First-principles data

With PBE0, we obtain for Be₂SnSiP₄ (I4̄) a calculated lowest direct bandgap of 2.564 eV.
Calculations on Na₃LiMn₂O₆ (C2/m) with r2SCAN+U yield a VB1–VB2 splitting in the spin channel of the VBM of 0.20 eV.
Calculations on SrCa2WN4 (Pbca) (at 600 K) with DFT-r2SCAN yield a phonon frequency at 50% of cumulative κ_lat (grain size 100 nm) of 46 cm⁻¹ and a phonon frequency at 90% of cumulative κ_lat (grain size 100 nm) of 125 cm⁻¹.
Calculations on Pd₇InGe₂ (I4/mmm) with DFT-r2SCAN yield an unscreened Drude ħω_p of 4.78 eV, a minimum unscreened plasma energy over polarizations of 4.54 eV, a −ε_1/ε_2 at 633 nm of 0.43, a total solar absorptance of an opaque surface of 36 %, a visible transmittance T_vis at a film thickness of 10 nm of 27 % and a hyperbolic spectral bandwidth Δ(ħω) of 0.00 eV.
Calculations on YPd₃(111) [Pm3̄m] on a Ta₂O₅(100) [C2/c] substrate with r2SCAN+rVV10 yield a shortest interatomic distance across the interface of 2.32 Å and an interface dipole (ID) of -0.493 eV.
Calculations on D019 Fe₃Ge with DFT-r2SCAN yield a calculated energy gap of 0.00 eV.
With DFT-r2SCAN, we obtain for KSiBO₄ (P31c) a principal component of the electric field gradient at the potassium site of -0.67 ×10²¹ V/m², a K-site field-gradient asymmetry parameter of 0.00, a K quadrupolar coupling magnitude of 0.980 MHz, a frequency of the uppermost K NQR line of 0.490 MHz, a principal component of the electric field gradient at the silicon site of 0.45 ×10²¹ V/m² and a Si-site field-gradient asymmetry parameter of 0.00.
In the lab, ScCo2 (Fd-3m) shows a = 6.89 Å (diffraction). With r2SCAN+D4, we obtain for ScCo2 (Fd-3m) a lattice parameter along the a axis of 6.874 Å.